r2SCAN meta-GGA run on LiMgCd6 (P-6m2) finished: DOS at the Fermi level = 0.26 per eV per atom
r2SCAN+SOC run on CsCN (Pmmn) finished: mean atomic volume = 31.4 Å³ per atom
MACE-MPA-0 (machine-learned potential) run on BaNi2Si (Pmmn) finished: ΔE_f = -0.44 eV/atom
PET-OMat-S (machine-learned potential) run on Ta7Mo (I4/mmm) finished: mean atomic volume = 17.9 Å³ per atom
HSE06 hybrid DFT run on KPrO2 (R-3m), n-type conduction finished: max. power factor/τ (T = 300 K) = 11 ×10¹⁰ W/(m K² s), max. power factor/τ (T = 600 K) = 32 ×10¹⁰ W/(m K² s), max. power factor/τ (T = 900 K) = 60 ×10¹⁰ W/(m K² s)
r2SCAN meta-GGA run on post-perovskite CaSnO3 finished: mean atomic volume = 12.2 Å³ per atom; vs lab value: CaSnO3 (Pm-3m): volume 10.97 Å³/atom (diffraction)
r2SCAN+rVV10 run on Ba2IrZn (R3m) finished: first-neighbor distance r(Ir–Zn) = 2.56 Å, first-neighbor distance r(Ba–Ir) = 3.29 Å, first-neighbor distance r(Ba–Zn) = 3.29 Å
HSE06 hybrid DFT run on amorphous Sc2O3, O vacancy (remark: this method failed its lab check; a learned potential made the glass) finished: site-to-site standard deviation of the ε(+2/+1) transition level relative to the valence band maximum = 0.29 eV, site-to-site standard deviation of the ε(+1/0) transition level relative to the valence band maximum = 0.22 eV, site-to-site standard deviation of the ε(0/-1) transition level relative to the valence band maximum = 0.22 eV, site-to-site standard deviation of the ε(-1/-2) transition level relative to the valence band maximum = 0.14 eV, site-to-site standard deviation of the ε(+2/0) transition level relative to the valence band maximum = 0.15 eV, site-to-site standard deviation of the ε(0/-2) transition level relative to the valence band maximum = 0.09 eV
r2SCAN meta-GGA run on YCo (Pnma) finished: calculated E_gap = 0.00 eV
r2SCAN+rVV10 run on Mg3SnTe4 (P2/c) finished: band center ε_5p − E_VBM of occupied Te states = -2.75 eV
rVV10 run on GaAlS3 (Cmc21), 2D slab, 1L finished: cleavage energy E_cl = 0.35 J/m2
HSE06 hybrid DFT run on Li2CrTiS4 (P2/m) finished: calculated E_gap = 0.92 eV
r2SCAN meta-GGA run on Re3Fe2 (P4132) finished: plasma frequency ω_p = 2.53 eV, rms electron group velocity at E_F = 2.01 ×10⁵ m/s, figure of merit ρ_0λ = 17.0 ×10⁻¹⁶ Ω m², transport spin polarization P_t = 35 %
r2SCAN+rVV10 run on TiP2Se6 (R3), at 300 K finished: median phonon mean free path for heat conduction = 47 nm, median v_g of heat-carrying phonons = 2.0 km s⁻¹, τ_median of heat-conducting phonons = 25 ps
r2SCAN meta-GGA run on NiAuSi2 (P-3m1) finished: plasma frequency ω_p = 6.20 eV, rms electron group velocity at E_F = 7.81 ×10⁵ m/s, figure of merit ρ_0λ = 10.9 ×10⁻¹⁶ Ω m², lowest Drude plasma frequency = 4.25 eV, ħω_p (max) = 6.98 eV, figure of merit ρλ along the optimal transport axis = 9.19 ×10⁻¹⁶ Ω m²
r2SCAN+rVV10 run on FeNbTe2 (P21/c) (remark: metallic, and in good metals electrons carry most of the heat) finished: B/G ratio = 2.24, longitudinal sound velocity = 2.85 km s⁻¹, transverse acoustic velocity = 1.51 km s⁻¹, mean sound speed = 1.69 km s⁻¹, θ_D = 175 K, minimum phonon thermal conductivity = 0.39 W/mK
r2SCAN meta-GGA run on Ca2Y3Pt2 (C2/m) finished: CIELAB lightness L* = 80, a* value = -1, colour coordinate b* = 9, metric chroma C*_ab = 9
DFT (PBEsol) run on ScZrW4 (F-43m) finished: lowest zone-centre optic mode frequency (negative when imaginary) = 130.5 cm⁻¹, electron-phonon coupling constant λ = 0.250, electron mean free path (EMFP) at room temperature = 9.171 nm
r2SCAN meta-GGA run on BiVO4 (Pnna) finished: first-neighbor distance r(V–O) = 1.67 Å, first-neighbor distance r(Bi–O) = 2.15 Å
DFT (PBEsol) run on IrO2 (P42/mnm) finished: cell length a = 4.475 Å, unit-cell edge length c = 3.152 Å; vs lab value: a = 4.498, c = 3.154 Å (powder, X-ray diffraction peak positions)
r2SCAN meta-GGA run on MoRh6Pt2 (C2/m) finished: DOS at the Fermi level = 0.99 per eV per atom
r2SCAN+rVV10 run on C10H16N2S4 (P-1) finished: ΔE_f = -0.07 eV/atom
r2SCAN meta-GGA run on orthorhombic Gd2Mo3O12 finished: shear elastic modulus = 28.9 GPa, E = 71.0 GPa, lateral contraction ratio ν = 0.23, volumetric mass density = 4.53 g/cm³, incompressibility K = 41.6 GPa, elastic anisotropy (universal index) = 0.19; vs lab value: Gd2Mo3O12 (phase not stated): density 4.58 g/cm³ (single crystal)
r2SCAN meta-GGA run on MnCoNi2 (P4/mmm) finished: DOS at the Fermi level = 0.50 per eV per atom